Experimental results

AuGa2 (Fm-3m, 295 K) | measured | resistivity 13 μΩ cm
Cu (Fm-3m, polycrystal, 293 K) | measured | resistivity 1.678 μΩ cm
Tb (P63/mmc, in the basal plane, 295 K) | measured | resistivity 123.5 μΩ cm